Computed values

LiSc3I8 in R-3m, no. 166 was studied in r2SCAN+rVV10, where its bulk resistivity times mean free path along the axis where the product is largest equals 846 ×10⁻¹⁶ Ω m² and its spin polarisation of the current equals 100 %.

Li2MgPd2ZnGa2 in P-4m2, no. 115 was studied in r²SCAN, where its CIE L* equals 84, its a* value equals 12, its CIE b* equals 25 and its chroma in the CIE L*a*b* colour space equals 28.

CdTa2O6 (cadmium metatantalate) in Imm2, no. 44 was studied in r2SCAN+rVV10, where its volume equals 12.7 Å³/atom.

ordered Cd0.5Zn0.5S in Pmc2_1, no. 26 (T/K = 300) was studied in r²SCAN, where its lattice thermal conductivity (κl) along [100] equals 12 W/(m·K), its b-axis lattice thermal conductivity equals 10 W/(m·K) and its κL along c equals 11 W/(m·K).

Within HSE06, CaCl2 (calcium dichloride) in Pnma, no. 62 is found to have a volume of 30.5 Å³/atom. Experimentally, CaCl2 (Pnnm) has a volume of 28.09 Å³/atom (diffraction).

Y3Cu4Zn4 in Immm, no. 71 was studied in r²SCAN, where its unscreened free-carrier plasma energy ħω_p equals 5.09 eV, its minimum Drude plasma frequency over polarization directions equals 4.28 eV, its energy of the lowest-lying plasmon equals 13.03 eV, its plasmonic quality factor −ε1/ε2 at 633 nm equals 1.7, its solar absorptance of an opaque sample equals 26 % and its fraction of daylight transmitted by a 10-nm-thick film equals 46 %.

Within r2SCAN+D3(BJ), AgInP2Se5S in P1 is found to have a minimum optical phonon frequency ω_min at the Γ point (imaginary modes negative) of 21.44 cm-1.

ScMgZrPd in P4mm, no. 99 was studied in r²SCAN, where its PDOS(EF) of scandium 3d orbitals per eV per atom of Sc equals 1.02, its PDOS(EF) of zirconium 4d orbitals per eV per atom of Zr equals 1.60 and its PDOS(EF) of palladium 4d orbitals per eV per atom of Pd equals 0.094.

Within GGA-PBEsol, V2Pd3Pt3 in Pmmm, no. 47 is found to have a theoretical energy gap of 0.00 eV.

Cr2Ni9Ir in P-1, no. 2 was studied in r²SCAN, where its bulk resistivity times mean free path along the axis where the product is largest equals 16.4 ×10⁻¹⁶ Ω m² and its spin polarisation of the current equals 9 %.

Cmcm TiSi2(001) on Fm-3m CaSe(100) was studied in r2SCAN+rVV10, where its shortest interatomic distance across the interface equals 2.85 Å and its interfacial dipole energy equals 1.03 eV.

Within r2SCAN with HSE06's shift, a-Nb2O5–SiO2 (43.9 mol% Nb2O5, 56.1 mol% SiO2) (remark: a learned potential made the glass) is found to have a theoretical Tauc gap of 4.47 eV and a refractive index (633 nm) of 1.859.

ScZrTi2As2 in I4mm was studied in r²SCAN, where its average net Bader charge per Sc atom equals 1.47 e, its average net Bader charge per Zr atom equals 1.19 e, its average net Bader charge per Ti atom equals 0.68 e and its average net Bader charge per As atom equals -2.01 e.

InGaAlN3 in Cmc21 was studied in PBE0, where its theoretical minimum direct energy gap equals 3.303 eV.

amorphous Fe77B13Mo10 was studied in r²SCAN (remark: a learned potential made the glass), where its vibrational specific heat (harmonic, T = 100 K) equals 0.225 J/g·K, its vibrational specific heat (harmonic, T = 150 K) equals 0.310 J/g·K, its vibrational specific heat (harmonic, T = 200 K) equals 0.358 J/g·K, its vibrational specific heat (harmonic, T = 250 K) equals 0.387 J/g·K, its vibrational specific heat (harmonic, T = 300 K) equals 0.406 J/g·K and its vibrational specific heat (harmonic, T = 400 K) equals 0.427 J/g·K.

TlPbGaBr6 in P3, no. 143 was studied in r²SCAN (remark: doubtful), where its orientationally averaged effective hole mass (harmonic average) equals 1.624 m_0.

Within r²SCAN, Cs2PtI6 in Fm-3m (-0.75% biaxial strain in the (111) plane) is found to have a volume of 42.5 Å³/atom. In the lab, unstrained Cs2PtI6 (Fm-3m) shows a volume of 38.59 Å³/atom (diffraction).

Electrons in Cs6OCl4 in R-3c was studied in HSE06+SOC, where its S (900 K, doping 1e+18 cm⁻³) equals -524 μV/K, its S (900 K, doping 1e+19 cm⁻³) equals -328 μV/K and its S (900 K, doping 1e+20 cm⁻³) equals -149 μV/K.

Within r²SCAN, Ag6Ga2Al in P-1, no. 2 is found to have an energy width ΔE of the hyperbolic window of 0.00 eV and a mean interband ε″ (800–2500 nm) of 46.

Within HSE06, Cu2GeF6 in P4_2/mnm, no. 136 is found to have a theoretical smallest direct gap of 1.86 eV, a theoretical band gap with SOC of 1.80 eV and a theoretical spin-orbit-corrected direct band-gap energy of 1.82 eV.

Within r2SCAN+rVV10, Pm-3m ScAl3(111) on P41212 TeO2(101) (remark: this method failed a lab check: work of separation) is found to have a work of separation (WoS) of 2.94 J/m².

Within r²SCAN, La2NiGa3 in Cm, no. 8 is found to have an unscreened plasma frequency of 2.93 eV, a Fermi-surface rms average of vF of 3.22 ×10⁵ m/s, a resistivity–mean free path product (ρλ) of 19.7 ×10⁻¹⁶ Ω m², a minimum plasma frequency of 2.77 eV, a Drude plasma energy (maximum over directions) of 3.16 eV and a product of bulk resistivity and mean free path (ρ0λ) along the optimal axis of 17.0 ×10⁻¹⁶ Ω m².

Within HSE06+SOC, mobile electrons in BaZnSi3O8 in P-1, no. 2 is found to have a S (300 K, doping 1e+18 cm⁻³) of -397 μV/K, a S (300 K, doping 1e+19 cm⁻³) of -207 μV/K and a S (300 K, doping 1e+20 cm⁻³) of -65 μV/K.

Within r2SCAN+rVV10 shifted to the HSE06 gap, RbKNbBr6 in P-31c, no. 163 is found to have a n(0) of 1.85, an electronic dielectric constant of 3.42, a refractive index at a wavelength of 589 nm of 1.85, an optical birefringence (λ → ∞) of 0.028, a double refraction for 589 nm light of 0.072 and a threshold energy for direct absorption of 1 per micrometer of 1.62 eV.

Within HSE06, C3H14FInN2O6P2 in P-1, no. 2 is found to have a theoretical energy gap of 6.89 eV.

Interstitial H in AgZn2AlSe4 in I-42m (in the growth that favours it most) was studied in r2SCAN with HSE06 band edges, where its formation energy ΔEf with the Fermi level at the center of the bandgap equals 1.68 eV.

Within PBEsol+DMFT at 600 K with a fixed double counting, Pt5Cu4 in P-3m1 (double counting: fixed, bands: pbesol, kelvin: 600) is found to have a share of the density of states projected onto magnetic ions at the poorer gap edge in dynamical mean-field theory (0 if there is no gap or a wide band sets it) of 0.00 %.

P-type carriers in Zn2PtO4 in P4_322, no. 95 was studied in r2SCAN+SOC (remark: The holes are so heavy that they may hop rather than move in bands, which the calculation assumes), where its S (900 K, doping 1e+18 cm⁻³) equals 822 μV/K, its S (900 K, doping 1e+19 cm⁻³) equals 624 μV/K, its S (900 K, doping 1e+20 cm⁻³) equals 426 μV/K and its S (900 K, doping 1e+21 cm⁻³) equals 231 μV/K.

α-BaZr(PO4)2 in C2/m was studied in GW (G₀W₀@r2SCAN), where its theoretical smallest direct gap equals 7.60 eV, its Z(VBM) equals 0.79, its renormalisation factor Z at the conduction-band minimum equals 0.82, its theoretical band gap with SOC equals 7.55 eV and its theoretical spin-orbit-corrected direct band-gap energy equals 7.59 eV.

Within r2SCAN+rVV10, Ba2ZnBiSb in P21/m is found to have a distance between the nearest zinc and antimony atoms of 2.71 Å, a distance between the nearest zinc and bismuth atoms of 2.88 Å and a distance between the nearest barium and zinc atoms of 3.31 Å.

Hg4TeSeS2 in I-42m, no. 121 was studied in r2SCAN+SOC (remark: The undoped crystal's own electrons and holes change the coefficient by 10 μV/K or more up to 10¹⁹ per cm³ at 300 K, up to 10²⁰ at 600 K and up to 10²⁰ at 900 K, and the second set's often at heavier doping and lower temperature too. Those values, of which some even have their sign reversed, hang on the gap, and on giving electrons and holes the same relaxation time. r2SCAN usually makes a gap too narrow), where its intrinsic S at room temperature (DOS scattering model) equals -115 μV/K, its intrinsic S at T = 600 K (DOS scattering model) equals -87 μV/K and its intrinsic S at T = 900 K (DOS scattering model) equals -73 μV/K.

Mo2CoB2 in Immm was studied in r²SCAN, where its phonon cutoff frequency equals 676 cm-1, its arithmetic mean of the phonon frequencies equals 355 cm-1, its Debye temperature from the mean phonon frequency equals 682 K, its widest phononic band gap equals 150 cm-1, its zero-point vibrational energy (ZPVE) equals 66.1 meV/atom and its cv at 298 K equals 0.353 J/g·K.